Calculated properties

At the r2SCAN+U level, tetragonal FeB2O4 (#82) shows a density of 3.94 g/cm³ and an energy above competing phases of 53 meV/atom. At the r2SCAN+U level, orthorhombic BaCo2O4 (#64) shows a net moment of 0.0 μB/atom. At the GGA-PBE level, monoclinic Sc7InN8 (#10) (uniaxial strain ε = -3.6% along [001]) shows an energy relative to the unstrained cell of 17.81 meV/atom and a uniaxial stress, positive in tension of -13.22 GPa. At the r2SCAN+U level, rhombohedral Cd3Mn2O5 (#166) shows a largest atomic moment of 4.29 μB, a magnetisation of 0.00 T, a size of the spin polarisation at Fermi level of 0.0 % and a lead of parallel spins over the best other order of -9 meV per magnetic atom. At the GGA-PBEsol level, rorisite (CaFCl) (#129) (+3% (001) biaxial strain) shows a calculated band gap of 5.6 eV. According to rev-vdW-DF2, NiAs-type TiAs has a density of 5.83 g/cm³, an energy above competing phases of 20 meV/atom and a states at Fermi level of 0.88 per eV per atom. According to r2SCAN+rVV10, BiHF6 (P-1) has an energy of formation of -1.9 eV/atom. According to r²SCAN, MnAg7O2 (C2/m) has a calculated band gap of 0.0 eV. At the PET-OMAD-S (machine-learned potential) level, rock-salt RbI (Fm-3m) shows a shear modulus (Hill average) of 4.97 GPa, a Young's modulus (Hill average) of 12.95 GPa, an elastic constant C11 of 25.90 GPa, an elastic constant C12 of 3.55 GPa, an elastic constant C44 of 2.68 GPa and a Poisson's ratio (Hill average) of 0.304. Experimentally, it has a shear modulus of 5 GPa, a Young's modulus of 13.04 GPa (NaCl structure, polycrystal, 298 K, Voigt-Reuss-Hill average of single-crystal constants, from single-crystal elastic constants), a C11 of 25.83 GPa (NaCl structure, single crystal, 298 K, adiabatic, ultrasonic), a C12 of 3.82 GPa (cubic, single crystal, 300 K), a C44 of 2.77 GPa (single crystal, 300 K) and a Poisson's ratio of 0.303 (isotropic average of measured elastic constants). At the r²SCAN level, CsCl-type OsAl shows a net moment of 0.0 μB/atom. According to GGA-PBEsol, LiAg3O2 (Ibam) has a hole mass (harmonic mean over directions) of 0.489 m_e. At the r²SCAN level, trigonal GaBPSb (#156) ((0001) in-plane biaxial strain of +4.5%, no out-of-plane cell relaxation) shows an energy relative to the unstrained cell of 52.76 meV/atom and a mean in-plane stress, positive in tension of 8.880 GPa. According to r2SCAN+rVV10, orthorhombic GeP2 (#26) has a density of 3.33 g/cm³, an energy above competing phases of 13 meV/atom and a cohesive energy of 3.72 eV/atom. At the DD-r2SCANH with spin-orbit coupling level, orthorhombic Li2SrH4 (#65) shows an excess of the least direct gap over the band gap by DD-r2SCANH of 0.54 eV. At the LAK level, cubic V (#229) shows a density of states within about 0.4 eV of the Fermi level of 1.485 states/eV per atom. According to r2SCAN+rVV10, tetragonal Cs2OsONI5 (#107) has a density of 5.11 g/cm³ and a cohesive energy of 3.36 eV/atom. According to GGA-PBE, tetragonal Ti3TaNb6 (#99) has an energy of formation of 0.0 eV/atom. At the GGA-PBEsol level, HfZr3Al2C2 (P3m1) (remark: without LO-TO splitting) shows a top optical phonon of 593 cm-1. At the GGA-PBEsol level, cubic IrRh3Al4 (#229) shows a density of states within about 0.4 eV of the Fermi level of 0.282 states/eV per atom, a shear modulus (Hill average) of 103.7 GPa, a Young's modulus (Hill average) of 269.2 GPa, a highest zone-centre vibration of the computed cell of 346.2 cm⁻¹, an energy of mixing from IrAl and RhAl in the Pm-3m structure of -2.362 meV/atom and a Poisson's ratio (Hill average) of 0.297. At the r²SCAN level, trigonal LuPt2Te6 (#164) shows an energy of formation of -0.7 eV/atom. At the r²SCAN level, tetragonal PdO (#131) shows a density of 8.13 g/cm³, an energy above competing phases of -128 meV/atom and a cohesive energy of 4.06 eV/atom. Experiment gives it a density of 8.3 g/cm³ (tetragonal, 298 K) and a cohesive energy of 741 kJ/mol (heats of formation). According to GGA-PBE, monoclinic B2O3 (#5) has an energy of formation of -2.4 eV/atom. In experiments on B2O3 (phase not stated), the formation enthalpy is -1264 kJ/mol (298 K). At the GGA-PBE level, trigonal NiAl2 (#164) shows a density of states within about 0.2 eV of the Fermi level of 0.420 states/eV per atom and a mean Fermi velocity of 5.743 10⁵ m/s. According to r²SCAN, orthorhombic Co3O4 (#65) has a density of 6.12 g/cm³, an energy above competing phases of 53 meV/atom and a cohesive energy of 4.96 eV/atom. Experiment gives Co3O4 (Fd-3m) a cohesive energy of 3162 kJ/mol (standard enthalpy of atomisation at 298 K). Experiment gives Co3O4 (spinel, Fd-3m) a density of 6.07 g/cm³. According to r2SCAN+rVV10, rhombohedral MgInCl3 (#167) has an energy of formation of -1.7 eV/atom. According to PBE+D3(BJ), the point defect Sb_Se (site 3 of 4) in trigonal Hf2ZrS2Se4 (#156) (1 in every 16 substituted) has a lattice constant a of 3.675 Å, a lattice constant c of 18.01 Å, a mean distance from the doped site to its 3 nearest neighbours of 2.913 Å and a change in volume per atom of 0.068 %. According to GGA-PBEsol, trigonal HgCdZn2S4 (#156) has a lattice constant a of 3.940 Å and a lattice constant c of 13.09 Å. According to r²SCAN, NaCl-type RbBr has a density of 3.31 g/cm³ and a cohesive energy of 3.03 eV/atom. Experiment gives RbBr (Fm-3m) a density of 3.35 g/cm³ (single crystal, 300 K) and a cohesive energy of 3.12 eV per atom (NaCl structure). According to PBEsol+DMFT at 600 K with a fixed double counting, hexagonal LuMnCo4 (#191) (double counting: fixed, kelvin: 600) has a magnetic ions' share of the states at the poorer edge of the gap by DMFT, taken as 0 if there is no gap or a wide band sets it of 0.0 %. At the r2SCAN+rVV10 level, cubic MgZrRu2 (#225) shows an energy of formation of -0.3 eV/atom. At the r2SCAN+rVV10, for the best-conducting or the mean polarisation level, hexagonal BaPtSb (#187) (remark: above a zero of ε1 at 0.96 eV that is too damped to count) shows an energy of the lowest plasmon for the best-conducting or the mean polarisation of 2.95 eV. According to r²SCAN, orthorhombic Cs2Ga2GeAs4 (#72) has a net moment of 0.0 μB/atom.